DFT results

r2SCAN+rVV10 predicts that Tl4Nb2S11 [P-1] has an elastic constant (C45) of 0.1 GPa, an elastic constant (C46) of 0.2 GPa and an elastic constant (C56) of 0.5 GPa.
r²SCAN predicts that orthorhombic Ru3 Si5 Y2 [Ibam] has a states at the Fermi level of 0.16 per eV per atom.
r²SCAN gives hexagonal Al3 Hf2 Pd1 [P6_3/mmc] an electrons per atom (filled shells, Hf 5d) of 3.1, a band centre from the Fermi level (filled shells, Hf 5d) of -1.83 eV, an electrons per atom (filled shells, Pd 4d) of 9.2, a band centre from the Fermi level (filled shells, Pd 4d) of -3.99 eV, an electrons per atom (filled shells, Al 3p) of 2.3 and a band centre from the Fermi level (filled shells, Al 3p) of -3.46 eV.
r2SCAN+rVV10 with HSE06 band edges predicts that a selenium vacancy in rhombohedral Cd1 Se2 Zn1 [R3m] (site 3a at 0 0 0.62) has a zero phonon line (electron capture at charge +2) of 0.87 eV and a classical barrier to nonradiative capture (electron capture at charge +2) of 0.00 eV.
r²SCAN gives tetragonal Ge4 Ir3 La2 Pd1 [P-4m2] a plasma frequency of 3.81 eV, a rms Fermi velocity of 4.09 ×10⁵ m/s, a resistivity times mean free path of 14.8 ×10⁻¹⁶ Ω m², a lowest plasma frequency of 1.80 eV, a highest plasma frequency of 4.50 eV and a resistivity times mean free path along best axis of 10.9 ×10⁻¹⁶ Ω m².
r²SCAN gives orthorhombic Cu2 La3 Si3 [Cmcm] a colour CIELAB (L*) of 74, a colour CIELAB (a*) of 2, a colour CIELAB (b*) of 4 and a colour CIELAB (C*) of 5.
HSE predicts that monoclinic Ag2 F5 Pd1 [C2/c] has a sizes of the largest moments within atomic spheres (Pd) of 0.59 μB.
r²SCAN gives SrMg6Ga2 [P4/mmm] a bulk modulus of 42 GPa.
r2SCAN+U gives monoclinic Co1 Ni1 O6 Te2 [C2] a bulk over shear modulus of 2.12, a longitudinal sound speed of 3.81 km/s, a transverse sound speed of 2.05 km/s, a mean sound speed of 2.29 km/s, a Debye temperature of 281 K and a minimum lattice thermal conductivity of 0.75 W/(m K).
r²SCAN gives rhombohedral O12 Rh1 Sc6 [R-3] a field gradient Vzz (Sc) of -5.44 ×10²¹ V/m², a field gradient's asymmetry (Sc) of 0.46, a quadrupole coupling size (Sc) of 28.9 MHz, a highest NQR line (Sc) of 6.06 MHz, a field gradient Vzz (Rh) of 1.97 ×10²¹ V/m² and a field gradient's asymmetry (Rh) of 0.11.
r²SCAN gives rhombohedral Al1 Mn3 Y2 [R-3m] a nearest neighbours (Mn–Mn) of 2.78 Å, a nearest neighbours (Mn–Al) of 2.79 Å and a nearest neighbours (Y–Al) of 3.26 Å.
r2SCAN+U gives Mo2O5 [C2/c] a density of 4.27 g/cm³.
r²SCAN predicts that monoclinic Cu1 Ni4 Sb1 [C2/m] has an electrons per atom (filled shells, Sb 5p) of 3.6 and a band centre from the Fermi level (filled shells, Sb 5p) of -5.37 eV.
r2SCAN+U gives rhombohedral Co1 F6 Mg1 [R-3] a mean Bader charge (Mg) of 1.81 e, a mean Bader charge (Co) of 2.05 e and a mean Bader charge (F) of -0.64 e.
When Cu1 Rh2 Sn1 (Fm-3m) is measured, the volume is 14.51 Å³/atom (diffraction). PET-OMat-S (machine-learned potential) predicts that tetragonal Cu1 Rh2 Sn1 [P4/mmm] has a volume of 15.1 Å³ per atom.
r²SCAN predicts that monoclinic Ir1 Mg6 Zn5 [P2/m] has a permittivity at 633 nm (ε1) of -23 and a permittivity at 633 nm (ε2) of 22.